Laboratory data

Na3GaS3 (P21/c, 56 atoms per cell, diffraction) | experimental | conventional cell volume 1254 Å³, or 22.40 Å³ per atom
InAlZn2O5 ((1,2)-type, P63/mmc, 18 atoms per cell) | experimental | conventional cell volume 212.1 Å³, or 11.78 Å³ per atom
C7H13NO8 (P1, Z = 1, 293 K, diffraction) | experimental | conventional cell volume 256.4 Å³, or 8.84 Å³ per atom
CuC4N12H10 (P21/c, Z = 2, 90 K, diffraction) | experimental | conventional cell volume 473.7 Å³, or 8.77 Å³ per atom
S (rhombohedral, R-3, hexagonal axes, 18 atoms per cell) | experimental | conventional cell volume 439.4 Å³, or 24.41 Å³ per atom
Cu2Hg2SF6 (cubic, Fd-3m, Z = 8, polycrystal, 298 K) | experimental | conventional cell volume 1230 Å³, or 13.98 Å³ per atom
LaAl2 (Cu2Mg type, Fd-3m, Z = 8) | experimental | conventional cell volume 541.9 Å³, or 22.58 Å³ per atom
KAgF4 (I4/mcm, 24 atoms per cell, diffraction) | experimental | conventional cell volume 395 Å³, or 16.46 Å³ per atom
C5H7N5Cl2 (Pnma, 76 atoms per cell, 150 K, diffraction) | experimental | conventional cell volume 815.6 Å³, or 10.73 Å³ per atom
YMn6Sn6 (P6/mmm, Z = 1) | experimental | conventional cell volume 239.6 Å³, or 18.43 Å³ per atom
U (Cmcm, 4 atoms per cell, diffraction) | experimental | conventional cell volume 83 Å³, or 20.75 Å³ per atom
MgCo6P4 (P-6m2, Z = 1, diffraction) | experimental | conventional cell volume 127.9 Å³, or 11.62 Å³ per atom